DFT results

Crystal & Space group & System & Theory & Remark & top zone-centre optical mode [cm-1] & observed \\
\hline
SrY2RhO6 & P21/c & - & r2SCAN meta-GGA & without LO-TO splitting & 664 & - \\
BaSrHgAs2 & Cmc21 & on the lattice of BaSrHgP2 & r2SCAN meta-GGA & without LO-TO splitting & 185 & - \\
GeSi$_8$C & R3m, #160 & biaxially strained by +1% in the (10-10) plane & r2SCAN meta-GGA & without LO-TO splitting & 725 & - \\
LiTaO3 & Pnma & - & r2SCAN meta-GGA & has imaginary modes; without LO-TO splitting & 830 & - \\
CdN$_3$ & P2$_1$/c, #14 & - & PET-OMat-S+D3(BJ) (machine-learned potential) & without LO-TO splitting & 2277 & - \\
tellurium dioxide & C2, #5 & - & r2SCAN meta-GGA & without LO-TO splitting & 782 & TeO2 (P43212): highest zone-centre phonon 786 cm⁻¹ (single crystal, 85 K, Raman scattering) \\
GaAgCl$_3$Br & P1, #1 & uniaxial strain ∥ [100]: -2% & HSE06 hybrid DFT & without LO-TO splitting & 361 & - \\
Cu2SiS3 & Cmc21 & - & HSE06 hybrid DFT & without LO-TO splitting & 573 & - \\
PtCo$_2$Nb$_3$Si$_3$ & P3m1, #156 & - & SevenNet-l3i5 (machine-learned potential) & without LO-TO splitting & 345 & - \\
Cu$_2$PdK$_2$Cl$_8$ & C2/m, #12 & - & DFT (PBEsol) & without LO-TO splitting & 355 & - \\
MoCaF$_6$ & Fm-3m, #225 & - & PET-OMat-S (machine-learned potential) & without LO-TO splitting & 604 & - \\
Bi$_2$OS$_2$ & P4/nmm, #129 & biaxially strained by +1% in the (001) plane & rVV10 & without LO-TO splitting & 438 & - \\